{"formula": "Li4I3Cl", "sg": "Pm-3m", "xc": "DFT (PBEsol)", "relative permittivity εr (electronic contribution, averaged over directions)": 3.983, "isotropically averaged refractive index n(λ → ∞)": 1.996, "linear birefringence (e-ray index minus o-ray index)": 0.000}
{"formula": "monoclinic Cd4CaSrP4", "sg": "C2/m, monoclinic", "xc": "DFT (PBEsol)", "remark": "doubtful", "relative permittivity εr (electronic contribution, averaged over directions)": 12.02, "isotropically averaged refractive index n(λ → ∞)": 3.468}
{"formula": "cubic strontium titanate", "case": "at 3 GPa", "xc": "DFT (PBEsol)", "relative permittivity εr (electronic contribution, averaged over directions)": 6.331, "isotropically averaged refractive index n(λ → ∞)": 2.516, "linear birefringence (e-ray index minus o-ray index)": 0.000, "lab value": "SrTiO3 (Pm-3m) at ambient pressure: refractive index = 2.417 (at 580 nm); SrTiO3 (cubic perovskite, Pm-3m) at ambient pressure: electronic permittivity = 5.1 (single crystal, ellipsometry); SrTiO3 (phase not stated) at ambient pressure: size of the birefringence = 0.001 (single crystal, 99% 18O-substituted, ferroelectric, approximate low-temperature maximum, zero field, rotating analyzer)"}
{"formula": "Zr2SiGeO8", "sg": "I-4", "xc": "DFT (PBEsol)", "relative permittivity εr (electronic contribution, averaged over directions)": 4.758, "isotropically averaged refractive index n(λ → ∞)": 2.181, "linear birefringence (e-ray index minus o-ray index)": -0.037}
{"formula": "cubic ordered AlSb0.75As0.25", "sg": "P-43m, cubic", "xc": "DFT-LDA", "remark": "doubtful", "relative permittivity εr (electronic contribution, averaged over directions)": 11.64, "isotropically averaged refractive index n(λ → ∞)": 3.412}
{"formula": "trigonal ZnCdSnTe3", "sg": "P3m1, trigonal", "xc": "DFT (PBEsol)", "remark": "doubtful", "relative permittivity εr (electronic contribution, averaged over directions)": 10.78, "isotropically averaged refractive index n(λ → ∞)": 3.284}
{"formula": "trigonal zinc silicon nitride", "sg": "P3m1, trigonal", "xc": "PBEsol+U", "remark": "doubtful", "relative permittivity εr (electronic contribution, averaged over directions)": 5.440, "isotropically averaged refractive index n(λ → ∞)": 2.332, "lab value": "ZnSiN2 (Pna21): refractive index = 2.18 (film, at 676.4 nm, in the basal plane, TM guided mode, assumed to be n_y)"}
{"formula": "Li4Zn4AsP3", "sg": "P-43m", "xc": "DFT (PBEsol)", "remark": "doubtful", "relative permittivity εr (electronic contribution, averaged over directions)": 10.46, "isotropically averaged refractive index n(λ → ∞)": 3.234}
{"formula": "Li2TaSbO6", "sg": "R-3", "xc": "DFT (PBE)", "relative permittivity εr (electronic contribution, averaged over directions)": 4.652, "isotropically averaged refractive index n(λ → ∞)": 2.157, "linear birefringence (e-ray index minus o-ray index)": 0.083}
{"formula": "orthorhombic ordered Sn0.75Si0.25O2", "sg": "Cmmm, orthorhombic", "case": "uniaxially strained by +1% along [001]", "xc": "DFT (PBE)", "remark": "doubtful", "relative permittivity εr (electronic contribution, averaged over directions)": 4.584, "isotropically averaged refractive index n(λ → ∞)": 2.141}
{"formula": "hawleyite (cadmium sulfide)", "case": "(001)-plane biaxial strain: +3%", "xc": "DFT (PBEsol)", "remark": "doubtful", "relative permittivity εr (electronic contribution, averaged over directions)": 6.532, "isotropic average of the lattice thermal conductivity tensor at 300 K [W/(m·K)]": 15.67, "phonon thermal conductivity κph in the plane normal to c at 300 K [W/(m·K)]": 16.41, "lattice contribution to the c-axis thermal conductivity at 300 K [W/(m·K)]": 14.19, "average lattice thermal conductivity of the isotopically pure crystal at 300 K [W/(m·K)]": 16.52, "isotropically averaged refractive index n(λ → ∞)": 2.556, "lab value": "unstrained CdS (P63mc): thermal conductivity = 15.91 W/(m K) (298 K); unstrained CdS (greenockite, P63mc): thermal conductivity = 14 W/(m K) (in the basal plane), thermal conductivity = 16 W/(m K) (along c); unstrained CdS (hawleyite, F-43m): refractive index = 2.5 (at 589 nm); unstrained CdS (zincblende, F-43m): electronic permittivity = 5.27"}
{"formula": "cubic Ag3CuI4", "sg": "P-43m, cubic", "xc": "DFT (PBEsol)", "remark": "doubtful", "relative permittivity εr (electronic contribution, averaged over directions)": 5.924, "isotropically averaged refractive index n(λ → ∞)": 2.434}
{"formula": "rutile titanium dioxide", "xc": "DFT (PBEsol)", "relative permittivity εr (electronic contribution, averaged over directions)": 7.957, "isotropically averaged refractive index n(λ → ∞)": 2.821, "lab value": "electronic permittivity = 6.34 (average over crystal directions), refractive index = 2.6 (rutile, single crystal, at 1000 nm)"}
{"formula": "Rb4IF3", "sg": "Pm-3m", "xc": "DFT (PBEsol)", "relative permittivity εr (electronic contribution, averaged over directions)": 2.247, "isotropically averaged refractive index n(λ → ∞)": 1.499, "linear birefringence (e-ray index minus o-ray index)": 0.000}
{"formula": "Ca4TeS3", "sg": "Pm-3m", "xc": "DFT (PBE)", "relative permittivity εr (electronic contribution, averaged over directions)": 5.452, "isotropically averaged refractive index n(λ → ∞)": 2.335, "linear birefringence (e-ray index minus o-ray index)": 0.000}
{"formula": "tetragonal SnCs2Br5Cl", "sg": "I4mm, tetragonal", "xc": "DFT (PBEsol)", "relative permittivity εr (electronic contribution, averaged over directions)": 3.512, "isotropically averaged refractive index n(λ → ∞)": 1.874}
{"formula": "tetragonal InBN2", "sg": "P-4m2, tetragonal", "case": "-3% (001) biaxial strain, out-of-plane dimension fixed", "xc": "DFT (PBEsol)", "remark": "doubtful", "relative permittivity εr (electronic contribution, averaged over directions)": 8.344, "isotropically averaged refractive index n(λ → ∞)": 2.889}
{"formula": "trigonal AlBPSb", "sg": "P3m1, trigonal", "xc": "DFT (PBEsol)", "remark": "doubtful", "relative permittivity εr (electronic contribution, averaged over directions)": 10.75, "isotropically averaged refractive index n(λ → ∞)": 3.279}
{"formula": "tetragonal ZnMg3Na4As4", "sg": "I-42m, tetragonal", "xc": "DFT (PBEsol)", "remark": "doubtful", "relative permittivity εr (electronic contribution, averaged over directions)": 9.114, "isotropically averaged refractive index n(λ → ∞)": 3.019}
{"formula": "cubic Ca4SO3", "sg": "Pm-3m, cubic", "xc": "DFT (PBEsol)", "relative permittivity εr (electronic contribution, averaged over directions)": 4.403, "isotropically averaged refractive index n(λ → ∞)": 2.098, "linear birefringence (e-ray index minus o-ray index)": 0.000}
{"formula": "CdZn2SSe2", "sg": "I-4m2", "case": "on the lattice of MgZn2SSe2", "xc": "DFT (PBEsol)", "remark": "doubtful", "relative permittivity εr (electronic contribution, averaged over directions)": 7.152, "isotropically averaged refractive index n(λ → ∞)": 2.674}
{"formula": "monoclinic CdLi3Na3Br8", "sg": "C2/m, monoclinic", "xc": "r2SCAN+D3(BJ)", "relative permittivity εr (electronic contribution, averaged over directions)": 3.088}
{"formula": "cubic ordered Cs0.75K0.25H", "sg": "Pm-3m, cubic", "xc": "DFT (PBEsol)", "relative permittivity εr (electronic contribution, averaged over directions)": 3.197, "isotropically averaged refractive index n(λ → ∞)": 1.788, "linear birefringence (e-ray index minus o-ray index)": 0.000}
{"formula": "tetragonal lead titanate", "case": "(001)-plane biaxial strain: +1.6%", "xc": "DFT (PBEsol)", "relative permittivity εr (electronic contribution, averaged over directions)": 7.474, "isotropically averaged refractive index n(λ → ∞)": 2.734, "lab value": "unstrained PbTiO3 (P4mm): electronic permittivity = 7 (300 K); unstrained PbTiO3 (tetragonal, P4mm): refractive index = 2.75 (at 589 nm)"}
{"formula": "rhombohedral ordered Mg0.5Zn0.5Se", "sg": "R-3m, rhombohedral", "xc": "DFT (PBEsol)", "remark": "doubtful", "relative permittivity εr (electronic contribution, averaged over directions)": 9.153, "isotropically averaged refractive index n(λ → ∞)": 3.025}
{"formula": "tetragonal hafnium oxide", "sg": "P4_2/nmc, tetragonal", "xc": "DFT (PBE)", "relative permittivity εr (electronic contribution, averaged over directions)": 5.024, "lab value": "HfO2 (phase not stated): electronic permittivity = 4 (from refractive index squared)"}
{"formula": "cubic perovskite potassium tantalate", "xc": "DFT (PBEsol)", "relative permittivity εr (electronic contribution, averaged over directions)": 5.552, "isotropically averaged refractive index n(λ → ∞)": 2.356, "linear birefringence (e-ray index minus o-ray index)": 0.000, "lab value": "electronic permittivity = 4.592, refractive index = 2.2256 (single crystal, at 633 nm, refractive index at 1539 nm)"}
{"formula": "zinc-blende boron phosphide", "sg": "F-43m, cubic", "case": "(001)-plane biaxial strain: -3%", "xc": "DFT (PBE)", "relative permittivity εr (electronic contribution, averaged over directions)": 9.221, "isotropically averaged refractive index n(λ → ∞)": 3.037, "linear birefringence (e-ray index minus o-ray index)": 0.113, "lab value": "unstrained BP (F-43m): refractive index = 3.32 (at 488 nm, 298 K, Brewster angle); unstrained BP (zinc-blende, F-43m): electronic permittivity = 8.2"}
{"formula": "tetragonal ordered AlAs0.5Sb0.5", "sg": "P-4m2, tetragonal", "xc": "PBE+D3(BJ)", "remark": "doubtful", "relative permittivity εr (electronic contribution, averaged over directions)": 10.96, "isotropically averaged refractive index n(λ → ∞)": 3.310}
{"formula": "rh-indium oxide", "xc": "DFT (PBE)", "remark": "doubtful", "relative permittivity εr (electronic contribution, averaged over directions)": 5.255, "isotropically averaged refractive index n(λ → ∞)": 2.292, "lab value": "In2O3 (Ia-3): electronic permittivity = 3.95, refractive index = 1.958"}
{"formula": "Ga2BP3", "sg": "P3m1", "xc": "DFT (PBEsol)", "remark": "doubtful", "relative permittivity εr (electronic contribution, averaged over directions)": 10.75, "isotropically averaged refractive index n(λ → ∞)": 3.278}
{"formula": "rock-salt calcium selenide", "xc": "DFT (PBEsol)", "relative permittivity εr (electronic contribution, averaged over directions)": 5.841, "isotropic average of the lattice thermal conductivity tensor at 300 K [W/(m·K)]": 14.96, "average lattice thermal conductivity of the isotopically pure crystal at 300 K [W/(m·K)]": 16.28, "isotropically averaged refractive index n(λ → ∞)": 2.417, "linear birefringence (e-ray index minus o-ray index)": 0.000, "lab value": "electronic permittivity = 5.04 (rock-salt), refractive index = 2.274 (B1, at 589 nm)"}